Simulation summary

PBEsol gives Cu4Au3Si (P4/mmm) (external pressure of 6 GPa) a volume of 13.3 Å³ per atom.

r2SCAN gives YLiAsH (P4/nmm) a volume of 15.5 Å³ per atom.

r²SCAN+rVV10 gives K6H2Cl3F (C2/m) a volume of 25.4 Å³ per atom.

r2SCAN predicts that ordered CuInS0.5TeSe0.5 (P1) has a volume of 26.3 Å³ per atom.

r²SCAN+rVV10 gives MoSb2O6 (P-1) a volume of 13.9 Å³ per atom. In the lab, MoSb2O6 (P-1) shows a volume of 14.05 Å³/atom (diffraction).

rVV10 gives C8H16N2O8S2 (P-1) (external pressure of 6 GPa) (remark: doubtful: the cell isn't fully relaxed) a volume of 7.7 Å³ per atom. Measurements on C8H16N2O8S2 (P-1) at ambient pressure find a volume of 9.32 Å³/atom (295 K, diffraction).

MS1 gives ordered NiAl0.75In1.25 (P-43m) a volume of 17.7 Å³ per atom.

r²SCAN+rVV10 gives ReFrCl6 (C2/c) a volume of 27.9 Å³ per atom.

PBEsol predicts that Ga2K2As3 (P21/c) (uniaxial strain ε = +2.25% along [100]) has a volume of 26.0 Å³ per atom. As measured, unstrained Ga2K2As3 (P21/c) has a volume of 25.95 Å³/atom (diffraction).

PBEsol gives HAlSeO5 (C2/c) a volume of 10.5 Å³ per atom.

HSE06 predicts that Ti3MoAl2C2 (P3m1) has a volume of 13.4 Å³ per atom.

PBEsol predicts that AlNiRuNb (I-4m2) (external pressure of 4 GPa) has a volume of 13.6 Å³ per atom.